AuCuCe2O2S2 [#11] by SevenNet-l3i5 (machine-learned potential) -> volume per atom 17.5 Å³/atom
monoclinic samarium(III) oxide by r2SCANh -> volume per atom 14.9 Å³/atom; vs measured: volume = 14.97 Å³/atom (diffraction)
lead zirconium oxide (PbZrO3) [#74] by r2SCAN meta-GGA -> volume per atom 14.2 Å³/atom; vs measured: PbZrO3 (Pbam): volume = 14.27 Å³/atom (100 K, diffraction)
RhMnAu2S4 [#13], 2 + 2 superlattice by HISS (remark: doubtful: the cell isn't fully relaxed) -> volume per atom 18.1 Å³/atom
Pd10CdIn [C2/m] by OFR2 -> volume per atom 15.3 Å³/atom
InBiTeSe [#160] by DFT (PBEsol) -> volume per atom 29.7 Å³/atom
SrBaPCl [#160] by r2SCAN meta-GGA -> volume per atom 32.8 Å³/atom
Al3Ni4Zr2 [#64] by r2SCAN meta-GGA -> volume per atom 14.4 Å³/atom
AlRe2V2W [#44], 1 + 1 superlattice by r2SCAN+SOC -> volume per atom 14.8 Å³/atom
Zn2Ru4Mn2Mo2TiSb [#139] by r2SCAN meta-GGA -> volume per atom 14.4 Å³/atom
PbIr [#194] by SCAN+rVV10 -> volume per atom 20.4 Å³/atom; vs measured: volume = 19.21 Å³/atom (diffraction)
Hf2V3Si [P63/mmc] by r2SCAN meta-GGA -> volume per atom 16.4 Å³/atom